Computed values

PET-OMat-S (machine-learned potential) run on W-Ag compound W2Ag [No. 164] finished: energy of formation = 0.56 eV per atom
G0W0 from r²SCAN (with r²SCAN's spin-orbit coupling added) run on Ca3In2N4 [C2/c] finished: calculated least direct gap by G0W0 with spin-orbit coupling = 2.01 eV, calculated excess of the least direct gap over the band gap by G0W0 with spin-orbit coupling = 0.00 eV
r²SCAN+rVV10 run on bismuth magnesium iodide Bi2MgI2 [No. 166] finished: density = 6.19 g/cm³, cohesive energy = 2.64 eV/atom
PET-OMAD-S (machine-learned potential) run on rubidium potassium chloride Rb3KCl4 [No. 221] finished: transverse speed of sound in a polycrystal = 1.806 km/s, elastic Debye temperature = 184.8 K [observed: K0.25Rb0.75Cl (alloy, rock salt, Fm-3m): transverse speed of sound 1.733 km/s (300 K, Hill average from single-crystal stiffnesses, resonance)]
HSE06 run on thallium titanium fluoride Tl2TiF6 [No. 164] finished: calculated least direct gap = 5.23 eV
r²SCAN+rVV10 run on Lu-Rh compound LuRh [No. 221] finished: net moment = 0.00 μB per atom
r2SCAN run on RuSi4P4 [No. 1] (remark: without LO-TO splitting) finished: top optical phonon = 523 cm⁻¹
r2SCAN run on V-Zn compound VZn [No. 123] finished: volume = 14.4 Å³ per atom
GW (G0W0 from r²SCAN) run on HfZrO2S2 [R3m] finished: calculated band gap = 3.70 eV
r²SCAN+rVV10 run on yttrium scandium indium nitride YScIn2N4 [No. 119] (remark: doubtful) finished: hole mass (harmonic mean over directions) = 0.816 m_e
PBEsol run on MoPt [Pmma] finished: volume = 14.9 Å³ per atom
r2SCAN run on Cs-Pt-Au compound CsPt2Au [No. 166] finished: density = 10.28 g/cm³, energy above competing phases = 16 meV/atom, cohesive energy = 4.09 eV/atom, states at Fermi level = 0.41 per eV per atom
PBE run on IrSb2 [Pa-3] finished: calculated band gap = 0.00 eV [observed: IrSb2 (P21/c): band gap 0.98 eV (polycrystal, from high-temperature transport measurements)]
PBE run on Gd-Mg-Ag compound GdMgAg2 [No. 225] finished: bulk modulus = 61 GPa
PET-OMAD-S (machine-learned potential) run on A15 SnTa3 finished: volume = 18.1 Å³ per atom [observed: volume 18.36 Å³/atom (diffraction)]
optB86b-vdW run on HgB4N4 [No. 187] finished: density = 3.43 g/cm³, energy above competing phases = 63 meV/atom
r2SCAN run on 2H-LiTaS2 [P63/mmc] finished: bulk modulus = 89 GPa
SCAN run on Ti2BSn [No. 194], neutral Ti_i center, 32-atom cell, from the pure elements (remark: doubtful: it includes the strain energy of another functional's geometry) finished: defect formation energy = 4.82 eV
r2SCAN run on Mn-Fe-Sn compound MnFeSn4 [No. 125] finished: net moment = 0.00 μB per atom
PBEsol run on Nb [No. 229] finished: volume = 17.4 Å³ per atom [observed: volume 18.56 Å³/atom (diffraction)]
r²SCAN+rVV10 run on YInSe2 [R-3m] finished: hole mass in the heaviest direction = 0.38 mₑ, holes' distance to the next band at their edge = 1.70 eV, electrons' least distance to the next band, among the states near their edge = 0.04 eV, holes' least distance to the next band, among the states near their edge = 1.61 eV
PET-OMat-S (machine-learned potential) run on Mo2RhCu [P4mm] finished: volume = 14.5 Å³ per atom
r²SCAN+rVV10 run on O1-NiO2 [No. 164], 2D form, 1 layer finished: cleavage energy = 0.36 J/m²
r²SCAN+rVV10 run on InSn2Br5 [P21/c] finished: energy of formation = -0.81 eV per atom
r2SCAN run on KWSbO6 [Ima2] finished: energy of formation = -2.07 eV per atom
r²SCAN+U run on barium iron oxide Ba4Fe4O9 [No. 35] finished: energy of formation = -2.27 eV per atom
r²SCAN+rVV10 run on hexagonal antiperovskite Ba3SbN [No. 194] finished: density = 5.59 g/cm³, energy above competing phases = -148 meV/atom, cohesive energy = 3.99 eV/atom
VASP (PBEsol with hybrid band edges) run on solid solution of 40 mol% BAs in BP, Be-doped at a level of 10^18.5 cm⁻³, grown under hydrogen (10^−3 bar, 900 °C, anion share 0) and thermally annealed at 575 °C (remark: in holes, at the solubility limit) finished: log10 of the doping limit per cm³ = 18.50
PET-OMAD-S (machine-learned potential) run on B2 RuHf (remark: without LO-TO splitting) finished: top optical phonon = 159 cm⁻¹
HSE06 run on cobalt iodide CoI2, 2D form, two layers, turned 180°, I over I finished: largest spin moment on one atom = 1.357 μB
r2SCAN run on lithium platinum hydride LiPtH2 [No. 123] finished: volume = 8.8 Å³ per atom
r²SCAN+D4 run on yttrium bismuth sulfide YBiS3 [No. 62] finished: volume = 23.2 Å³ per atom